DFT results

With r2SCAN, we obtain for monoclinic Cu2 S2 Se2 Si1 Zn1 in C2, No. 5 (remark: signs depend on the cell's orientation) an EO coefficient r41 of 0.53 pm/V and an EO coefficient r22 of 0.10 pm/V.
Calculations on cubic SrF2 in Fm-3m with PBE0 yield an elastic stiffness coefficient c33 of 124 GPa, an elastic stiffness coefficient c44 of 31.3 GPa and an elastic stiffness coefficient c66 of 31.3 GPa. In experiments on it, the C44 is 31.7 GPa.
With DD-RSH-CAM, we obtain for a Si-on-As substitution in sperrylite (platinum diarsenide) an E(0/1-) - E_VBM of 0.00 eV and an E_CBM - E(0/1-) of 0.37 eV.
With r2SCAN, we obtain for TbTiSi in P4/nmm a ⟨V_Bader⟩(Tb) of 19.4 Å^3, a ⟨V_Bader⟩(Ti) of 13.6 Å^3 and a ⟨V_Bader⟩(Si) of 29.4 Å^3.
With HISS, we obtain for tetragonal SrNiSi (strontium nickel silicide) in P4/nmm, No. 129 a lowest q = 0 optical phonon frequency ν_opt (minus sign if imaginary) of 60.09 1/cm.
Calculations on CaRh3SiGe in P-6m2 with PBEsol yield a bulk modulus B of 161 GPa.
With r2SCAN, we obtain for monoclinic Mg3 S2 Se1 in Cc, No. 9 a max. polar LO freq. of 411 1/cm.
With r2SCAN+D3(BJ)-ATM, we obtain for anti-CdI2-type dititanium monoxide in P3̄m1, No. 164 a DOS within ~0.4 eV of EF of 0.361 states/eV per atom.
With MACE-MPA-0 (machine-learned potential), we obtain for SrLi2SiTe4 in I-42m (+1.6% biaxial strain in the (001) plane) an energy difference ΔE with respect to the unstrained lattice of 2.044 meV atom⁻¹ and a mean in-plane stress σ∥ (positive = tensile) of 0.671 GPa.
With r2SCAN, we obtain for Zr6P2O in C2/m a zirconium 4d occupation number per atom of 3.1, an EF-referenced center of mass of the occupied Zr 4d partial DOS of -2.01 eV, a phosphorus 3p occupation number per atom of 3.7, an EF-referenced center of mass of the occupied P 3p partial DOS of -4.22 eV, an oxygen 2p occupation number per atom of 4.8 and an EF-referenced center of mass of the occupied O 2p partial DOS of -7.08 eV.
Calculations on rhombohedral RbK₂UF₆ (rubidium potassium uranium fluoride) in R3, No. 146 with HSE06 yield a highest U on-site moment magnitude within atom-centered spheres of 2.47 μB.
With PBEsol, we obtain for orthorhombic Sr₂GaSi (strontium gallium silicide) in Amm2, No. 38 a calculated energy band gap of 0.00 eV.
Calculations on tetragonal Ru-Ir compound Ru₄Ir₅ in I4/mmm, No. 139 with PBEsol yield a lowest q = 0 optical phonon frequency ν_opt (minus sign if imaginary) of 129.6 1/cm.
Calculations on NiAs-type NbS in P63/mmc (+3% biaxial strain in the (10-10) plane) with MACE-MPA-0 (machine-learned potential) yield a lowest q = 0 optical phonon frequency ν_opt (minus sign if imaginary) of 89.67 1/cm.
Calculations on Cr₄AlB₆ MAB phase(001) (AlB₆ termination above 4 Cr and, on the other side, 4 Cr termination above AlB₆) with r2SCAN yield a γ_avg of 3.11 J m⁻² and a mean tensile surface stress τ (in-plane average) of 0.8 N/m.
Calculations on CaB4O7 in P21/c with r2SCAN+D3 yield a ΔHf of -2.82 eV/atom. Measurements on it find a formation enthalpy of -798.8 kcal/mol (single crystal, 298 K).
Calculations on NaBaYWO6 in F-43m with r2SCAN yield an average Na Bader charge of 0.91 e, an average Ba Bader charge of 1.60 e, an average Y Bader charge of 2.23 e, an average W Bader charge of 3.17 e and an average O Bader charge of -1.32 e.
Calculations on orthorhombic Y-Mg-Al compound YMg₄Al₂ in Cmmm, No. 65 with r2SCAN yield an Im ε_inter at ħω = 3 eV of 12 and an Im ε_inter at ħω = 5 eV of 3.1.
With r2SCAN, we obtain for monoclinic HgZn₂Sb₃ (mercury zinc antimonide) in P2₁/c, No. 14 a ρ_calc of 7.02 g cm⁻³ and a cohesive energy Ec of 1.86 eV/atom.
With r2SCAN+rVV10 with HSE06 band edges, we obtain for an Al-on-Mg substitution in monoclinic Mg₄SnSe₆ (magnesium tin selenide) in Cc, No. 9 (under growth conditions most conducive to the defect, on the 4a site at (0, 0.1, 0)) a formation energy E_f of the defect with charge +1 for a Fermi level at the top of the valence band of -0.99 eV and a formation energy E_f of the defect with charge -1 for a Fermi level at the top of the valence band of 3.77 eV.
With r2SCAN, we obtain for MoSi2 on Si(001), with segregated Ag a specific interfacial energy of 1.78 J m⁻².
With r2SCAN, we obtain for Sc4Ir3Zn in I4/mmm a ⟨V_Bader⟩(Sc) of 10.0 Å^3, a ⟨V_Bader⟩(Ir) of 25.8 Å^3 and a ⟨V_Bader⟩(Zn) of 18.0 Å^3.
With r2SCAN, we obtain for triclinic Am1 Na1 P2 S6 in P1̄, No. 2 a convex hull distance ΔE_hull of 0.0 meV atom⁻¹, a cohesive energy Ec of 3.76 eV/atom, a ρ_calc of 3.66 g cm⁻³ and a formation energy per atom including spin-orbit coupling of -0.989 eV/atom.
Calculations on monoclinic Mg4 Pb1 Se2 Te3 in C2/m, No. 12 with PBEsol yield a lowest q = 0 optical phonon frequency ν_opt (minus sign if imaginary) of 51.21 1/cm.